According to r²SCAN, rhombohedral ordered HgS₀.₇₅Se₀.₂₅ in R3m, #160 (on the lattice of Cd4S3Se) has a mean nearest-neighbor separation of 2.556 Å and an average of the 4 shortest interatomic distances from the Hg site of 2.574 Å.
According to r²SCAN, Sc4InAlN2 in P-6m2 has an ε″ (interband, 3 eV) of 8.3 and an ε″ (interband, 5 eV) of 7.6.
According to PET-OMAD-S+D3(BJ) (machine-learned potential), orthorhombic GaAl₂P₂N in Imm2, #44 has a lowest optical-branch frequency at the BZ center (negative for an imaginary mode) of 104.9 cm-1, a lattice thermal conductivity (κxx + κyy + κzz)/3 at 300 K of 26.08 W m-1 K-1 and a directionally averaged lattice thermal conductivity at 300 K without isotope scattering of 26.42 W m-1 K-1.
According to GGA-PBEsol, orthorhombic Ag₂ZnCl₄ in Aem2, #39 has a cell volume per atom of 25 Å³ per atom.
According to r²SCAN, rhombohedral Rh₂CoRuAl₄ in R3̄m, #166 has a cell volume per atom of 13 Å³ per atom.
At the HSE level, In5PSb4 in I-4 shows an electron effective mass of 0.03 m_e.
According to LDA, hexagonal molybdic anhydride in P6₃, #173 has a cell volume per atom of 12 Å³ per atom. In experiments on MoO3 (Pnma), the volume is 12.69 Å³/atom (diffraction).
At the r²SCAN level, amorphous Co68Nb16Si16 (remark: a learned potential made the glass) shows a harmonic phonon specific heat at 100 K of 0.217 J/(g K), a harmonic phonon specific heat at 150 K of 0.298 J/(g K), a harmonic phonon specific heat at 200 K of 0.341 J/(g K), a harmonic phonon specific heat at 250 K of 0.366 J/(g K), a harmonic phonon specific heat at 300 K of 0.381 J/(g K) and a harmonic phonon specific heat at 400 K of 0.397 J/(g K).
According to r²SCAN, trigonal Np₂O₂S in P3̄m1, #164 has a Np 6d orbital occupancy per atom of 1.4, a centre of gravity of the occupied Np 6d states with respect to the top of the valence band of -4.82 eV, a Np 5f orbital occupancy per atom of 4.1, a centre of gravity of the occupied Np 5f states with respect to the top of the valence band of -0.47 eV, an O 2p orbital occupancy per atom of 4.7 and a centre of gravity of the occupied O 2p states with respect to the top of the valence band of -4.98 eV.
According to r2SCAN with HSE06 band edges, Ta vacancy in NaTa3O8 in Ibam (site 8j at 0.24 0.26 0) (remark: further charges may be stable) has a transition level ε(3+/2+) measured from the VBM of 0.99 eV, a transition level ε(3+/2+) measured down from the CBM of 3.24 eV, a transition level ε(2+/0) measured from the VBM of 1.53 eV, a transition level ε(2+/0) measured down from the CBM of 2.70 eV, an acceptor ionization energy (0/1-) of 1.91 eV and a transition level ε(0/1-) measured down from the CBM of 2.32 eV.
At the r²SCAN level, cubic CsRbV₂N₄ in F4̄3m, #216 (+1% uniaxial strain along [110]) shows a lowest optical-branch frequency at the BZ center (negative for an imaginary mode) of 61.74 cm-1.
According to r²SCAN, orthorhombic BaPtAs₂ in Cmcm, #63 has a D_calc of 8.52 g/cc.
At the DD-RSH-CAM level, interstitial F in trirutile lithium hexafluorogermanate shows a transition level ε(1+/0) measured from the VBM of 3.02 eV, a donor ionization energy (1+/0) of 10.65 eV, an acceptor ionization energy (0/1-) of 6.65 eV and a transition level ε(0/1-) measured down from the CBM of 7.03 eV.
According to r²SCAN, InF2 in C2/m has a mean Bader effective charge QB of In of 1.55 e and a mean Bader effective charge QB of F of -0.78 e.
According to r2SCAN + spin-orbit coupling, free holes in yttrium aluminum garnet (Y₃Al₅O₁₂) has a max. power factor/τ (T = 300 K) of 9.1 ×10¹⁰ W/(m K² s), a max. power factor/τ (T = 600 K) of 12 ×10¹⁰ W/(m K² s) and a max. power factor/τ (T = 900 K) of 12 ×10¹⁰ W/(m K² s).
According to r2SCAN+rVV10, tetragonal In₂BiSb in I4̄2d, #122 has a u_rms of In along c at 298 K of 0.144 Å, a square root of the mean-square displacement (MSD) of In along an axis normal to c at 298 K of 0.145 Å, a u_rms of Bi along c at 298 K of 0.135 Å, a square root of the mean-square displacement (MSD) of Bi along an axis normal to c at 298 K of 0.135 Å, a u_rms of Sb along c at 298 K of 0.127 Å and a square root of the mean-square displacement (MSD) of Sb along an axis normal to c at 298 K of 0.129 Å.
At the HSE12s level, monoclinic Ba₃Sr₃Pb₂SbGe₃ in C2, #5 shows a calculated E_gap of 0.0 eV.
According to LDA, the (10-10) surface of AuBi2Sb in R-3m (7.4 Å film) has a work function Φ of 4.4 eV.
At the PBE0@PBE level, hexagonal Ge₂Bi₂Te₅ shows a calculated E_gap of 1.6 eV.
At the r²SCAN level, orthorhombic RhSbO₄ in Pnc2, #30 shows a Rh 4d orbital occupancy per atom of 7.2, a centre of gravity of the occupied Rh 4d states with respect to the top of the valence band of -2.64 eV, a Sb 5s orbital occupancy per atom of 0.7, a centre of gravity of the occupied Sb 5s states with respect to the top of the valence band of -9.80 eV, a Sb 5p orbital occupancy per atom of 1.1 and a centre of gravity of the occupied Sb 5p states with respect to the top of the valence band of -6.91 eV.
At the r2SCAN+U level, monoclinic RbNa₇Co₂O₆ in C2/m, #12 shows an rms displacement of Co along the a axis at 298 K of 0.107 Å, an RMS atomic displacement (Co, b axis, 298 K) of 0.100 Å, a u_rms of Co along c at 298 K of 0.088 Å, an rms displacement of O along the a axis at 298 K of 0.116 Å, an RMS atomic displacement (O, b axis, 298 K) of 0.116 Å and a u_rms of O along c at 298 K of 0.110 Å.
According to PBEsol+D3, monoclinic Sr₂Ca₂MgCdP₄ in Cm, #8 (+2% uniaxial strain along [100]) has a calculated Eg^dir of 1.247 eV.
According to r²SCAN, Sr2MgRh3As4 in P-4m2 has a DOS at the Fermi level of 0.47 per eV per atom.
According to HSE, monoclinic RuPSe in P2₁/c, #14 has a calculated E_gap of 2.0 eV.